{"compound": "rhombohedral KCoAsO4", "space_group": "R-3, #148", "method": "r²SCAN+U", "shear modulus [GPa]": 28.9, "Young's modulus [GPa]": 75.7, "Poisson ratio": 0.31, "density [g/cm³]": 3.73, "hydrostatic bulk modulus [GPa]": 66.7, "universal anisotropy index": 0.85}
{"compound": "rhombohedral InTe", "space_group": "R3m, #160", "method": "r²SCAN+rVV10", "shear modulus [GPa]": 13.5, "Young's modulus [GPa]": 33.8, "Poisson ratio": 0.25, "density [g/cm³]": 5.63, "hydrostatic bulk modulus [GPa]": 21.1, "universal anisotropy index": 1.1, "lab value": "InTe (I4/mcm): bulk modulus = 28.7 GPa (high-pressure diffraction); InTe (tetragonal, I4/mcm): density = 6.29 g/cm³"}